Na2CrSe2 (Ibam) | r²SCAN+rVV10 | cell volume per atom 23.6 A^3/atom
SnIrS (P2_1/c) | r²SCAN+rVV10 | cell volume per atom 18.7 A^3/atom
NaLiB2O4 (R3) | r²SCAN+rVV10 | cell volume per atom 9.6 A^3/atom
rock-salt SrS (Fm-3m), +1.2% biaxial strain in the (001) plane | PET-MAD-S 1.6 (machine-learned potential) | cell volume per atom 28.2 A^3/atom [experiment: unstrained SrS (Fm-3m): volume 27.26 Å³/atom (diffraction)]
K2Na3Au5H15 (Fmmm) | r2SCAN | cell volume per atom 12.7 A^3/atom
LiTlO2 (I4_1/amd) | r2SCAN | cell volume per atom 11.9 A^3/atom
ZB gallium(III) arsenide, external pressure of 1.5 GPa | GFN1-xTB (tight binding) | cell volume per atom 23.4 A^3/atom [experiment: GaAs (F-43m) at ambient pressure: volume 22.59 Å³/atom (diffraction)]
In2Sn7 (R-3m) | r2SCAN | cell volume per atom 27.2 A^3/atom
PbZrCl6 (Pmma) | rVV10 | cell volume per atom 27.8 A^3/atom
CaCd2P2 (P-3m1), biaxially strained by +2.4% in the (0001) plane | PBE+D4 | cell volume per atom 22.9 A^3/atom [experiment: unstrained CaCd2P2 (P-3m1): volume 22.28 Å³/atom (diffraction)]
KCd2ScTe4 (P-3m1) | r2SCAN | cell volume per atom 34.1 A^3/atom
LaAuSn (P6_3mc) | PBE | cell volume per atom 26.5 A^3/atom
rock-salt ZrC (Fm-3m), +1.5% uniaxial strain along [110] | PBE | cell volume per atom 13.3 A^3/atom [experiment: unstrained ZrC (Fm-3m): volume 12.98 Å³/atom (298 K, diffraction)]
Cs2LiSbS4 (I-42m) | r²SCAN+rVV10 | cell volume per atom 29.7 A^3/atom
InGaTe2 (P4/mmm) | PBEsol | cell volume per atom 27.0 A^3/atom
U2Pt2In (P4/mbm) | r2SCAN | cell volume per atom 22.6 A^3/atom
TiTaRu2 (P4/mmm) | PBEsol | cell volume per atom 14.8 A^3/atom
LiYCl4 (I4_1/a) | r²SCAN+D4 | cell volume per atom 22.3 A^3/atom
rhenium pentoxide (Re2O5) (P2/m), NM calculation | r2SCAN | cell volume per atom 12.5 A^3/atom
Cu2PdH2 (I4/mmm) | PBE | cell volume per atom 9.1 A^3/atom
La2MgN (Cmcm) | r2SCAN | cell volume per atom 25.2 A^3/atom
LiAgB2S4 (F222) | r2SCAN | cell volume per atom 22.9 A^3/atom
Fe3CoPtNi (Amm2) | PBE | cell volume per atom 12.3 A^3/atom
K3Ba3AsP2 (Cmcm) | r²SCAN+rVV10 | cell volume per atom 31.5 A^3/atom